DFT results

| formula | space group | case | theory | remark | result | expt. |
|---|---|---|---|---|---|---|
| Ca6 F8 Se3 | Pmm2 | - | a learned potential, harmonic, on a structure that the potential relaxed and DFT didn't | - | minimum optical mode frequency at Γ from a machine-learning force field (MLFF, imaginary modes negative) 49 cm⁻¹; maximum phonon frequency at Γ from a machine-learned interatomic potential (no NAC) 428 cm⁻¹; lowest vibrational wavenumber among modes that double the unit cell (machine-learned force field, negative when imaginary) 23 cm⁻¹; largest imaginary phonon frequency from a machine-learning potential (given as negative, 0 if none) 0 cm⁻¹; phonon ω_max (MLIP) 444 cm⁻¹; average vibrational frequency calculated with a machine-learned force field 221 cm⁻¹ | - |
| Ag2MgFeF7 weberite(110) | - | terminated by half a plane of F over F and F | r²SCAN+U | - | mean surface excess energy per unit area 0.63 J/m2; energy of occupied surface states above the valence band maximum 0.37 eV; E_CBM − ESS (lowest unoccupied surface state) 0.38 eV; mean tensile surface stress τ (in-plane average) 1.0 N/m | - |
| Tm2Pd3In | P-3m1 | (11-20) surface | r2SCAN | on (11−20), next to Pd and Tm | final-state energy for H2S dissociation onto adjacent sites (r2SCAN) -2.26 eV | - |
| Pt5 Si2 Y1 | Immm | - | r2SCAN | - | 450 nm reflectance 50 %; 550 nm reflectance 53 %; 633 nm reflectance 54 %; 650 nm reflectance 54 % | - |
| Mo1 Se8 W3 | P-6m2 | - | r²SCAN+rVV10 and r²SCAN | - | stiffness coefficient c11 199 GPa; stiffness coefficient c12 43.4 GPa; stiffness coefficient c13 11.1 GPa; stiffness coefficient c33 48.3 GPa; stiffness coefficient c44 16.1 GPa | - |
| Bi1 S3 Sb3 Te3 | Cm | - | r²SCAN and r²SCAN+rVV10 | has imaginary modes | electronic part of the relative permittivity (εel) 18.4; optical index n 4.29; birefringence 1.137; sub-bandgap reflectance 0.387; αe 60.6 Å³ per formula unit; highest polar LO phonon frequency 266 cm⁻¹ | - |
| C12H8Br2O | Ccc2 | - | r²SCAN+rVV10 | - | B0 10 GPa | - |
| Fe2 Ga3 Mn1 | Cmmm | - | r2SCAN | - | principal EFG component Vzz at the Mn site 4.97 ×10²¹ V/m²; asymmetry parameter η of the Mn EFG tensor 0.01; magnitude of CQ(Mn) 39.7 MHz; highest ν_NQR(Mn) 11.9 MHz; principal EFG component Vzz at the Fe site 2.16 ×10²¹ V/m²; asymmetry parameter η of the Fe EFG tensor 0.23 | - |
| Co1 F6 Ni1 Sr1 | P-31c | - | r²SCAN+U | - | u_rms of F along c at 298 K 0.136 Å; F RMS displacement ⊥ c at 298 K 0.121 Å | - |
| Ag1 Cu1 Sc2 Sn2 | P3m1 | - | r2SCAN | - | 450 nm reflectance 48 %; 550 nm reflectance 52 %; 633 nm reflectance 57 %; 650 nm reflectance 57 % | - |
| Cs10Te4Se | I4/m | - | r²SCAN with spin–orbit coupling | - | SOC-induced valence-band spin splitting 0.00 meV; valence-band spin-splitting coefficient α 0.00 eV Å; SOC-induced conduction-band spin splitting 0.00 meV; k-linear conduction-band spin-splitting coefficient 0.00 eV Å | - |
| 2H-zinc sulfide | - | +2.4% [11-20] uniaxial strain | MS-PBEl | - | calculated direct gap Eg,dir 2.492 eV | unstrained ZnS (2H, P63mc): band gap 3.91 eV (2 K, gap at Gamma) |
| sillimanite (Al2SiO5) | - | point defect Fe_Al (6-fold site), substitution level 1/8 | HSE06 | - | calculated max. energy gap near EF 3.837 eV; calculated electronic gap between occupied and empty levels 3.837 eV; net magnetic moment of the simulation cell (spin only) 5 μ_B; maximum site-projected spin moment 4.185 μ_B | undoped Al2SiO5 (Pnma): band gap 9.1 eV (single crystal, XPS valence edge plus core-level electron energy loss onset) |
| Au5 Ba1 Ge2 | Immm | - | r2SCAN | - | Fermi-level density of states g(EF) in the presence of SOC 0.30 per eV per atom | - |
| ferroelectric orthorhombic zirconia | - | point defect Ga_Zr | r²SCAN with HSE06 band edges | further charges may be stable | (-/+) transition level below the conduction band 4.40 eV | - |
| Pr3Ni13B2 | P6/mmm | - | r2SCAN | - | principal EFG component Vzz at the B site -0.50 ×10²¹ V/m²; asymmetry parameter η of the B EFG tensor 0.00; magnitude of CQ(B) 0.486 MHz; highest ν_NQR(B) 0.243 MHz | - |
| CsAlSn4Ge | I-4m2 | (101) surface | r2SCAN | - | surface energy γ 0.43 J/m2 | - |
| η-AuSn4 | Ccce | under +4.5% shear between [100] and [010] | r2SCAN | - | mean density of states in a window of roughly ±0.2 eV centred on EF 0.393 states/eV per atom; shear stress component 0.452 GPa | - |
| Co1 Pt5 | P4/mmm | - | r2SCAN | - | magnetization 0.50 T; spin polarisation at the Fermi level -33 % | - |
| double perovskite La2MgHfO6 | - | free carriers (electrons) | r²SCAN with spin–orbit coupling | - | Seebeck coefficient at 900 K and a carrier concentration of 1e+18 cm⁻³ -806 uV/K; Seebeck coefficient at 900 K and a carrier concentration of 1e+19 cm⁻³ -607 uV/K; Seebeck coefficient at 900 K and a carrier concentration of 1e+20 cm⁻³ -409 uV/K; Seebeck coefficient at 900 K and a carrier concentration of 1e+21 cm⁻³ -209 uV/K | - |
| Mn3 Sn2 | Pnma | - | r2SCAN | - | √⟨u²⟩ per Cartesian component for Mn at 0 K 0.045 Å; √⟨u²⟩ per Cartesian component for Sn at 0 K 0.039 Å | - |
| LiEuGe2 | Pnma | - | r2SCAN | - | magnitude of CQ(Eu) 182 MHz; highest ν_NQR(Eu) 49.1 MHz | - |
| tetragonal Zr3GeO8(001)/rhombohedral Sb2Te3(0001) interface | - | - | r²SCAN+rVV10 | - | work of separation 0.34 J/m2; shortest interfacial contact distance 3.19 Å | - |
| Ca1 Cu2 O8 V2 | P2_1/c | - | r2SCAN | - | E above hull 17 meV atom⁻¹; crystal binding energy relative to isolated atoms 5.40 eV/atom; D_calc 3.91 g cm⁻³ | - |
| Be1 Na2 O4 Si1(100) | I-4 | - | r2SCAN | - | surface ionization energy 5.09 eV | - |
| Ag2 Al1 Ga1 S4 | I-4 | p-type transport | r²SCAN with spin–orbit coupling | - | maximum S²σ/τ at 300 K 29 ×10¹⁰ W/(m K² s); maximum S²σ/τ at 600 K 41 ×10¹⁰ W/(m K² s); maximum S²σ/τ at 900 K 42 ×10¹⁰ W/(m K² s) | - |
| Ca2ZnAs2 | Cmc21 | at 300 K | r2SCAN | - | median speed of heat-carrying phonons along the lowest-κ direction 2.0 km s⁻¹; median heat-carrier lifetime in the least thermally conductive direction 10 ps | - |
| Co1 Hf1 La1 | P4/nmm | - | r2SCAN | - | imaginary part of the interband dielectric function at 3 eV 18; imaginary part of the interband dielectric function at 5 eV 8.3 | - |
| P1 S1 Se3 Y1 | P-1 | - | r²SCAN+rVV10 shifted to the HSE06 gap | - | calculated absorption onset relative to the band gap 0.12 eV; E_onset (direct absorption, α = 10/μm) 3.14 eV; direct absorption coefficient at 589 nm 0.00 per μm; limiting efficiency of a 0.5-micrometre-thick solar cell based on the direct absorption spectrum 14.8 % | - |
| Y2RuIrIn | Imm2 | - | PBEsol with spin–orbit coupling | - | (1/ρ)(dρ/dT) at 300 K 0.35 % per K; ρ(77 K) 9.6 μΩ cm; 8 nm wire resistivity at 300 K along the best of three axes 69 μΩ cm; current-weighted MFP at 300 K 5.0 nm; transport relaxation time τtr (Drude model, 300 K) 11 fs; electronic heat conductivity λe at 300 K by the Wiedemann–Franz–Lorenz law 14 W/m-K | - |
| Cr1 Nb1 Se5 | P2_1/m | - | r²SCAN+rVV10 | - | Cr 3d orbital occupancy per atom 4.8; centre of gravity of the occupied Cr 3d states with respect to the Fermi energy -2.10 eV; Nb 4d orbital occupancy per atom 4.0; Se 4p orbital occupancy per atom 4.3; centre of gravity of the occupied Se 4p states with respect to the Fermi energy -3.39 eV | - |
| Al2 O6 Sn1 Zn1 | P-3m1 | +1.6% (0001) biaxial strain | HSE06+D3(BJ) | - | calculated direct gap Eg,dir 0.403 eV | - |